Calculated properties

Compound & Symmetry & Case & Functional & Remark & top zone-centre optical mode [cm-1] & measured \\
\hline
Na$_4$Au$_2$PAs & Amm2 & - & HISS & without LO-TO splitting & 337 & - \\
ordered AlP$_{0.5}$As$_{0.5}$ & Pmc2$_1$ & pressurized to 6 GPa & DFT (PBEsol) & without LO-TO splitting & 464 & - \\
chalcopyrite MgSnP$_2$ & - & - & r2SCAN meta-GGA & without LO-TO splitting & 365 & - \\
MgSiO3 & R3c & - & r2SCAN meta-GGA & without LO-TO splitting & 859 & MgSiO3 (R-3): highest zone-centre phonon = 802 cm⁻¹ (powder, 293 K, Raman spectroscopy) \\
Zn$_4$Al & R$\bar{3}$m & - & DFT (PBEsol) & without LO-TO splitting & 266 & - \\
LaTlSe$_2$ & R$\bar{3}$m & lattice parameters set to SmTlSe$_2$ values & SevenNet-l3i5 (machine-learned potential) & without LO-TO splitting & 150 & - \\
Lu2PdAg & P4/mmm & +1.5% uniaxial strain along [110] & DFT (PBEsol) & without LO-TO splitting & 129 & - \\
B1 CdO & - & - & PBE+D3 & without LO-TO splitting & 249 & highest zone-centre phonon = 262 cm⁻¹ (rocksalt, infrared measurements) \\
cubic perovskite KCdF$_3$ & - & - & r2SCAN meta-GGA & has imaginary modes; without LO-TO splitting & 444 & - \\
Zn$_3$Y$_6$Al$_2$In & Immm & - & PET-OMat-S (machine-learned potential) & without LO-TO splitting & 246 & - \\
SbNS$_2$Cl$_6$ & Immm & pressurized to 1 GPa & PET-OMat-S+D3(BJ) (machine-learned potential) & without LO-TO splitting & 1501 & - \\
SrAlGaSe4 & Ama2 & on the lattice of BaAlGaSe4 & r2SCAN meta-GGA & without LO-TO splitting & 386 & - \\
Ti$_3$AgGa$_2$ & P4/mmm & - & HSE06 hybrid DFT & without LO-TO splitting & 265 & - \\
RbAgPbF$_6$ & P312 & lattice parameters set to CsAgPbF$_6$ values & DFT (PBEsol) & without LO-TO splitting & 455 & - \\
TaClF$_8$ & Pcca & - & r2SCAN+rVV10 & has imaginary modes; without LO-TO splitting & 780 & - \\
Cs$_2$HfF$_6$ & Fm$\bar{3}$m & - & DFT (PBEsol) & without LO-TO splitting & 586 & - \\